chalcopyrite CuBS2 was studied in CAM-B3LYP, where its calculated band gap equals 5.75 eV. As measured, it has an optical gap of 3.61 eV (at an unstated temperature, by diffuse reflectance, on a powder).

Within LDA+U, W2CrSe4Te2 (space group P3m1) (-3.6% uniaxial strain along [0001], other dimensions held) (remark: not the ground state; doubtful) is found to have a calculated band gap of 0.60 eV.

Fr2KLaI6 (space group #225) was studied in HSE, where its calculated band gap equals 4.40 eV.

Ti5Te4 (space group #87) (-3% uniaxial strain parallel to [110]) was studied in GGA-PBEsol, where its calculated band gap equals 0.00 eV.

Cd4ZnTe5 (space group R3m) was studied in r2SCAN+rVV10, where its calculated band gap equals 1.15 eV. When Cd4ZnTe5 (alloy, F-43m) is measured, the band gap is 1.57 eV (300 K, optical transmission cut-on).

triphylite (lithium iron phosphate) was studied in r2SCAN+U, where its calculated band gap equals 3.43 eV.

CaBe3O4 (space group #190) was studied in HSE, where its calculated band gap equals 5.47 eV.

Within rev-vdW-DF2, V4CrMo3 (space group #69) is found to have a calculated band gap of 0.00 eV.

lanthanum disilicate (space group #12) was studied in HSE, where its calculated band gap equals 6.22 eV.

Rb2PbU3S8 (space group #160) was studied in HSE, where its calculated band gap equals 2.16 eV.

spinel ZnSc2O4 was studied in r²SCAN, where its calculated band gap equals 3.66 eV.

AgGaTeS (space group I212121) (on the lattice of AgInTeS) was studied in HSE03, where its calculated band gap equals 0.95 eV.

Within HSE, Ca5Sb2 (space group #15) is found to have a calculated band gap of 0.00 eV.

CdZn2S3 (space group #156) (at 1.5 GPa) was studied in GW (G0W0 from HSE06), where its calculated band gap equals 3.09 eV.

Within HSE, Ba2B4Se13 (space group P21/c) is found to have a calculated band gap of 2.25 eV.

B5P2AsBi2 (space group #5) was studied in PBE0, where its calculated band gap equals 2.19 eV.

Within HSE, LaPdAu3 (space group #11) is found to have a calculated band gap of 0.00 eV.

Within r²SCAN, Ni2RhCu3 (space group #11) is found to have a calculated band gap of 0.00 eV.

Within HSE, Li2Ba2PAs (space group #187) is found to have a calculated band gap of 1.61 eV.

Within r²SCAN, ScTi3Ru4 (space group #47) is found to have a calculated band gap of 0.00 eV.

CeY3N4 (space group #65) was studied in HSE, where its calculated band gap equals 0.00 eV.

AgMgRhF6 (space group #163) was studied in HSE, where its calculated band gap equals 3.94 eV.

Within QSGW, Na2CdGe2S6 (space group Cc) (on the r2SCAN structure) is found to have a calculated band gap of 4.67 eV.

Within HSE, Li2InGaTe4 (space group #121) is found to have a calculated band gap of 1.58 eV.

Ni2AuSn4 (space group #166) (biaxially strained by +3.6% in the (11-20) plane, cell otherwise fixed) was studied in PBEsol+DMFT, where its calculated band gap equals 0.00 eV.

cubic perovskite potassium niobate was studied in revPBE+D3, where its calculated band gap equals 1.58 eV.

Within HSE, Hf2ZrPd2Cu2As4 (space group #6) is found to have a calculated band gap of 0.00 eV.

Within HSE, Li2CaPuCl8 (space group P-1) is found to have a calculated band gap of 2.61 eV.

CrSi2-type WAl2 was studied in r²SCAN, where its calculated band gap equals 0.00 eV.

Ba2Sr3Ag4 (space group P21/c) was studied in r²SCAN, where its calculated band gap equals 0.00 eV.

MgZnTe2 (space group #115) (biaxially strained by +1.5% in the (100) plane, cell otherwise fixed) was studied in AM05, where its calculated band gap equals 1.51 eV.

YCo2SiP (space group #107) was studied in HSE, where its calculated band gap equals 0.00 eV.